Calculated properties

cesium bismuth mercury telluride (CsBiHgTe3) in Cmcm by r²SCAN with spin–orbit coupling → VB spin splitting 0.00 meV, linear spin-splitting coefficient for holes 0.00 eV Å, CB spin splitting 0.00 meV, linear spin-splitting coefficient of the conduction band 0.00 eV Å
MnSeO4·H2O in C2/c, T/K = 300 by r²SCAN+U → phonon frequency below which 50% of the heat is carried 53 1/cm
cerium cadmium arsenide (CeCd3As3) in Cmcm by r²SCAN+rVV10 → ΔE_f -0.6 eV atom⁻¹
Zr-Ir-Al compound ZrIrAl in Amm2 by r2SCAN → ρλ product along the least favorable axis 21.9 ×10⁻¹⁶ Ω m²
rubidium copper oxide (RbCuO2) in Cmcm by r2SCAN → atomic volume 19 Å3/atom [lab value: volume 19.50 Å³/atom (diffraction)]
barium niobium oxide (Ba3NbO6) in P1 by r2SCAN → theoretical density 5.70 g/cm3, decomposition energy ΔE_d (compound minus competing phases) 93 meV/atom, energy of cohesion 5.82 eV atom⁻¹
F-43m ZnSe(100) on I4/mmm K2MgH4(001) by r²SCAN+rVV10 → work of separation W_sep 0.72 J m-2, shortest distance across the interface 1.71 Å, interface dipole Δ 2.81 eV
TiTaF in Cm by r²SCAN+rVV10 → interband ε_2 at 3 eV 11, interband ε_2 at 5 eV 8.0